Computed values

Compound, Symmetry, System, Functional, Remark, Result, observed
Fr2Cu2Cl5, Imma, -, r2SCAN+rVV10, -, net magnetic moment 0.1 μB/atom, -
Li4AgCl5, R-3m, -, DFT (PBEsol), without LO-TO splitting, highest zone-center phonon frequency 394 cm-1, -
ScZr2Cu4Si4, Immm, -, DFT (r2SCAN), -, field gradient Vzz (Sc) -0.50 ×10²¹ V/m²; field gradient's asymmetry (Sc) 0.87; quadrupole coupling size (Sc) 2.64 MHz; highest NQR line (Sc) 0.520 MHz; field gradient Vzz (Zr) 3.48 ×10²¹ V/m²; field gradient's asymmetry (Zr) 0.45, -
ZrAgAl, P63/mmc, -, DFT (LDA), -, density of states within about 0.2 eV of the Fermi level 0.910 states/eV per atom, -
C14H16N6NiO4S2, P-1, -, r2SCAN+rVV10, -, field gradient Vzz (Ni) 3.05 ×10²¹ V/m²; field gradient's asymmetry (Ni) 0.19; quadrupole coupling size (Ni) 11.9 MHz; highest NQR line (Ni) 6.00 MHz; field gradient Vzz (S) 21.7 ×10²¹ V/m²; field gradient's asymmetry (S) 0.09, -
ScAg3As2O8, C2/m, at 6 GPa, M06-2X, -, calculated band gap 6.2 eV, -
Li2InSbI6, R-3, -, r2SCAN+rVV10, -, volume 38 Å³/atom, -
CoAl(110)–BaO-terminated BaZrO3(001) (cubic perovskite structure) interface, -, -, r2SCAN+rVV10, this method failed a lab check: a work of adhesion's change between two substrates, work of separation 0.770 J/m²; work of adhesion (at most twice the metal's surface energy) 0.770 J/m²; contact angle 135 degrees, -
K2YbHgF6, C2, -, hybrid DFT (HSE06), -, calculated least direct gap 2.52 eV, -
C10H8N4S, P3221, -, r2SCAN+rVV10 shifted to the HSE06 gap, -, refractive index at 589 nm (across c) 1.83; refractive index at 589 nm (along c) 1.85, -
Ga5InN6, P3m1, -, DFT (PBEsol), -, calculated band gap 0.7 eV, -
La2SnSe, I4_1/amd, -, r2SCAN+rVV10, -, elastic constant (C11) 142 GPa; elastic constant (C12) 17.7 GPa; elastic constant (C13) 16.2 GPa; elastic constant (C33) 145 GPa; elastic constant (C44) 20.1 GPa; elastic constant (C66) 23.2 GPa, -
Ti2Pd8Sb, C2/m, -, DFT (r2SCAN), -, mean Bader basin volume (Ti) 9.5 Å³; mean Bader basin volume (Pd) 16.8 Å³; mean Bader basin volume (Sb) 17.9 Å³, -
La2Ru2Zn2C, C2/m, -, DFT (r2SCAN), -, elastic constant (C46) -0.6 GPa, -
Mo3Lu on amorphous HfO2, -, -, DFT (r2SCAN), a learned potential made the glass; this method failed a lab check: effective work function on HfO₂, effective work function 3.50 eV, -
MgAgZn2Se4, C2, -, SevenNet-l3i5 (machine-learned potential), -, energy relative to the I-42m order -8.681 meV/atom, -
B2 ScCu, Pm-3m, -, DFT (r2SCAN), -, volume 17 Å³/atom, volume 17.26 Å³/atom (diffraction)
C8H9NOS, P-1, -, hybrid DFT (HSE06), -, calculated band gap 4.5 eV, -
BiGaSeTe2, R-3m, -, r2SCAN+rVV10, -, lowest optical phonon at the zone centre (negative if imaginary) -43.52 cm⁻¹, -
(110)-oriented ErGa surface, Cmcm, "outermost layer Er, subsurface Ga", DFT (r2SCAN), -, work function 2.4 eV, -
La2Si2O7, P1, "N on O's site, site 1a at 0.56 0.63 0.11", r2SCAN with HSE06 band edges, -, emission width at 300 K (electron capture at charge 0) 0.80 eV, -
Pd4Ag2ZnHg, P4/mmm, -, rMS-RPBEl, -, volume 16 Å³/atom, -
ZnAl2Te4 (zinc aluminum telluride), I-4, -, r2SCAN+rVV10, -, formation energy -0.6 eV/atom, -
Rb2U3PuO12, R-3m, -, r2SCAN+U, -, formation energy -3.1 eV/atom, -
Dy2Ru2O7 (dysprosium ruthenate), Fd-3m, -, DFT (r2SCAN), -, bulk over shear modulus 2.18; longitudinal sound speed 6.49 km/s; transverse sound speed 3.46 km/s; mean sound speed 3.87 km/s; Debye temperature 505 K; minimum lattice thermal conductivity 1.4 W/(m K), -
IrIn6O12, R-3, +0.5% uniaxial strain along [0001], DFT (PBEsol), -, "energy relative to the unstrained cell 0.140 meV/atom; uniaxial stress, positive in tension 0.874 GPa", -
CsLiTeCl6, P312, -, SevenNet-0 (machine-learned potential), -, volume 34 Å³/atom, -
Sc6IrAg5, Cmmm, -, DFT (r2SCAN), -, volume 19 Å³/atom, -
Y2CoTiO6, P2_1/c, at 600 K, r2SCAN+U, -, lattice thermal conductivity within one 100 nm grain (a) 2.3 W/(m K); lattice thermal conductivity within one 100 nm grain (b) 2.3 W/(m K); lattice thermal conductivity within one 100 nm grain (c) 2.1 W/(m K), -
GaAl5P6, P-4m2, -, M08-SO, -, calculated smallest direct gap 4.132 eV, -
PbNb3S6, P6_3/mcm, electrons, r2SCAN with spin–orbit coupling, "The undoped crystal's own electrons and holes change the coefficient by 10 μV/K or more up to 10²¹ per cm³ at 300 K, up to 10²¹ at 600 K and up to 10²¹ at 900 K, and the second set's often at heavier doping and lower temperature too. Those values, of which some even have their sign reversed, hang on the overlap, and on giving electrons and holes the same relaxation time. r2SCAN can close a real gap. HSE06 gives these bands no gap", Seebeck coefficient at 900 K (doping 1e+18 per cm³) 41 μV/K; Seebeck coefficient at 900 K (doping 1e+19 per cm³) 41 μV/K; Seebeck coefficient at 900 K (doping 1e+20 per cm³) 42 μV/K; Seebeck coefficient at 900 K (doping 1e+21 per cm³) 52 μV/K, -
non-crystalline O66.67Te33.33, -, "point defect Li_i, mean over sites", hybrid DFT (HSE06), this method missed its lab check; a learned potential made the glass; only 2 of 6 sites gave a value, vertical level above valence band (charge 0 to +1) 1.53 eV; vertical level below conduction band (charge 0 to +1) 2.39 eV, -